DFT results

Calculations on cubic MgNi6CdN2 (space group Fm-3m, no. 225) (temperature: 300) with PET-OMat, anharmonic (SCPH), at 300 K, on a structure that the potential relaxed and DFT didn't yield an equilibrium volume at room temperature (SCPH, MLIP) of 11.38 Å^3/atom and a vibrational entropy at room temperature from SCPH with a machine-learning potential of 272 J/(mol K). Calculations on tetragonal Ir3ZnGa2 (space group P4/mmm, no. 123) with a learned potential, quasi-harmonic to first order, at constant pressure, on a structure that the potential relaxed and DFT didn't yield a heat capacity at constant pressure at 300 K by a learned potential of 144.6 J/(mol K). With PET-OMAD-S (machine-learned potential), we obtain for monoclinic BaMg2BiAs (space group C2/m, no. 12) an average linear thermal expansion coefficient at room temperature of 15.93 ppm/K, a heat-capacity-weighted average of the mode Grüneisen parameters at room temperature of 1.394, a C_P(T = 300 K) of 121.65 J/(mol K) and an absolute entropy at 298.15 K of 197.55 J/(mol K). Calculations on perovskite CaHfO3 with PBEsol, quasi-harmonic to first order, at constant pressure yield a C_p at room temperature (PBEsol) of 102.0 J/(mol K). Calculations on rhombohedral In2S3 (space group R-3c, no. 167) with PET-OMAD-S (machine-learned potential) yield a lowest optical-branch frequency at the BZ center (negative for an imaginary mode) of 59.69 cm^-1, an average linear thermal expansion coefficient at room temperature of 9.885 ppm/K, a heat-capacity-weighted average of the mode Grüneisen parameters at room temperature of 1.302, a C_P(T = 300 K) of 116.80 J/(mol K) and an absolute entropy at 298.15 K of 163.80 J/(mol K). Experiment gives In2S3 (I41/amd) a heat capacity of 118 J/(mol K) (298.15 K). Experiment gives In2S3 (SOL-A) a standard entropy of 39.1 cal/(mol K) (298 K). Experiment gives In2S3 (tetragonal beta, ordered-vacancy defect spinel, I41/amd) a linear thermal expansion coefficient of 11.7 10⁻⁶/K (in the basal plane, 309 to 704 K, temperature-dependent synchrotron powder XRD). With PBEsol, we obtain for zinc-blende SiGe (space group F-43m) a heat-capacity-weighted average of the mode Grüneisen parameters at room temperature of 0.615, a C_P(T = 300 K) of 43.18 J/(mol K) and an absolute entropy at 298.15 K of 51.10 J/(mol K). With PET-OMAD-S (machine-learned potential), we obtain for D022 TaAl3 (space group I4/mmm, no. 139) a lowest optical-branch frequency at the BZ center (negative for an imaginary mode) of 168.0 cm^-1, an average linear thermal expansion coefficient at room temperature of 14.98 ppm/K, a linear thermal expansion coefficient perpendicular to the c axis at room temperature of 14.54 ppm/K, a linear thermal expansion coefficient parallel to the c axis at room temperature of 15.86 ppm/K, a heat-capacity-weighted average of the mode Grüneisen parameters at room temperature of 2.330 and a C_P(T = 300 K) of 91.44 J/(mol K). Measurements on it find a linear thermal expansion coefficient of 11.7 10⁻⁶/K. With LDA, we obtain for cubic KF (space group Fm-3m, no. 225) an average linear thermal expansion coefficient at room temperature of 25.66 ppm/K, a heat-capacity-weighted average of the mode Grüneisen parameters at room temperature of 1.522, a C_P(T = 300 K) of 48.28 J/(mol K) and an absolute entropy at 298.15 K of 62.04 J/(mol K). As measured, it has a linear thermal expansion coefficient of 34.8 10⁻⁶/K (300 K), a Grüneisen parameter of 1.45 (298 K, thermal expansion), a heat capacity of 48.98 J/(mol K) (298.15 K) and a standard entropy of 66.55 J/(mol K) (298 K). Calculations on antifluorite Na2O (at 2.5 GPa) with PBEsol yield a lowest optical-branch frequency at the BZ center (negative for an imaginary mode) of 254.9 cm^-1, an average linear thermal expansion coefficient at room temperature of 21.41 ppm/K, a heat-capacity-weighted average of the mode Grüneisen parameters at room temperature of 1.413, a C_P(T = 300 K) of 67.62 J/(mol K) and an absolute entropy at 298.15 K of 70.80 J/(mol K). In the lab, Na2O (C1 type, Fm-3m) at ambient pressure shows a heat capacity of 68.2 J/(mol K) (298 K). In the lab, Na2O (Fm-3m) at ambient pressure shows a standard entropy of 72.8 J/(mol K) (298 K). Calculations on monoclinic AuCuAl2 (space group P2/m, no. 10) with PBEsol yield a lowest optical-branch frequency at the BZ center (negative for an imaginary mode) of 93.17 cm^-1, an average linear thermal expansion coefficient at room temperature of 18.25 ppm/K, a heat-capacity-weighted average of the mode Grüneisen parameters at room temperature of 2.416, a C_P(T = 300 K) of 97.92 J/(mol K) and an absolute entropy at 298.15 K of 140.40 J/(mol K). With PBEsol, we obtain for lonsdaleite-type Sn an absolute entropy at 298.15 K of 44.25 J/(mol K). Experimentally, Sn (I41/amd) has a standard entropy of 51.55 J/(mol K) (298 K). Calculations on hexagonal LiBaSb (space group P63/mmc, no. 194) with PBEsol yield an absolute entropy at 298.15 K of 120.51 J/(mol K). Calculations on tetragonal B2AsN (space group P-4m2, no. 115) with LDA yield an average linear thermal expansion coefficient at room temperature of 4.707 ppm/K, a heat-capacity-weighted average of the mode Grüneisen parameters at room temperature of 1.164, a C_P(T = 300 K) of 59.00 J/(mol K) and an absolute entropy at 298.15 K of 42.40 J/(mol K). Calculations on tetragonal YRuSi3 (space group I4mm, no. 107) with PET-OMat, quasi-harmonic to first order, at constant pressure (on a structure that the potential relaxed and DFT didn't) yield a heat capacity at constant pressure at 300 K by a learned potential of 113.5 J/(mol K). With PBEsol, we obtain for Zn3HgS4 (space group P-43m) an average linear thermal expansion coefficient at room temperature of 6.211 ppm/K, a heat-capacity-weighted average of the mode Grüneisen parameters at room temperature of 0.752, a C_P(T = 300 K) of 182.96 J/(mol K) and an absolute entropy at 298.15 K of 262.08 J/(mol K). With PBEsol, quasi-harmonic to first order, at constant pressure, we obtain for tetragonal ZrNbSi (space group P4/nmm, no. 129) a C_p at room temperature (PBEsol) of 68.7 J/(mol K). Calculations on orthorhombic DyPtGa (space group Pnma, no. 62) with r²SCAN, quasi-harmonic to first order, at constant pressure, with the electrons' part, if any yield a C_p(300 K) from r2SCAN of 75.3 J/(mol K). Calculations on trigonal Ga2PSb (space group P3m1, no. 156) with PBEsol yield an absolute entropy at 298.15 K of 132.04 J/(mol K). With r²SCAN+rVV10, harmonic, we obtain for Fr2TeI4Br2 (space group I4/mmm) a r2SCAN ratio of the top to the bottom of the first phonon gap (1 if gapless) of 1.38, a r2SCAN zero-point vibrational energy of 13.0 meV per atom and a S_vib(298 K, r2SCAN) of 513.9 J/(mol K). With PET-OMAD-S (machine-learned potential), we obtain for tetragonal CSi7 (space group P-4m2, no. 115) a lowest optical-branch frequency at the BZ center (negative for an imaginary mode) of 103.0 cm^-1, an average linear thermal expansion coefficient at room temperature of 1.906 ppm/K, a heat-capacity-weighted average of the mode Grüneisen parameters at room temperature of 0.324, a C_P(T = 300 K) of 153.84 J/(mol K) and an absolute entropy at 298.15 K of 144.96 J/(mol K). Calculations on KH (space group Fm-3m) with PET-OMAD-S (machine-learned potential) (remark: doubtful) yield an average linear thermal expansion coefficient at room temperature of 45.07 ppm/K, a heat-capacity-weighted average of the mode Grüneisen parameters at room temperature of 1.378, a C_P(T = 300 K) of 39.62 J/(mol K) and an absolute entropy at 298.15 K of 52.64 J/(mol K). Experiment gives it a linear thermal expansion coefficient of 31.9 10⁻⁶/K (295 to 543 K, in situ synchrotron powder XRD) and a heat capacity of 37.91 J/(mol K). With PBEsol, we obtain for cubic Mg4AgPd3Sb4 (space group P-43m, no. 215) an average linear thermal expansion coefficient at room temperature of 13.39 ppm/K, a heat-capacity-weighted average of the mode Grüneisen parameters at room temperature of 1.755, a C_P(T = 300 K) of 294.1 J/(mol K) and an absolute entropy at 298.15 K of 434.6 J/(mol K). With PBEsol, harmonic, we obtain for rhombohedral ScAl(BO3)2 (space group R-3, no. 148) a top-to-bottom frequency ratio of the lowest-lying gap in the PBEsol phonon spectrum (1 when there is no gap) of 1.08, a zero-point vibrational energy calculated with PBEsol of 104.0 meV per atom, a harmonic lattice entropy at 298 K from PBEsol phonons of 118 J/(mol K) and a harmonic lattice specific heat at 298 K computed with the PBEsol functional of 150 J/(mol K). With PET-OMAD-S (machine-learned potential), we obtain for tetragonal B3As2Sb (space group I-4m2, no. 119) a lowest optical-branch frequency at the BZ center (negative for an imaginary mode) of 122.3 cm^-1, an average linear thermal expansion coefficient at room temperature of 4.061 ppm/K, a linear thermal expansion coefficient perpendicular to the c axis at room temperature of 3.233 ppm/K, a linear thermal expansion coefficient parallel to the c axis at room temperature of 5.717 ppm/K, a heat-capacity-weighted average of the mode Grüneisen parameters at room temperature of 0.734 and a C_P(T = 300 K) of 108.06 J/(mol K).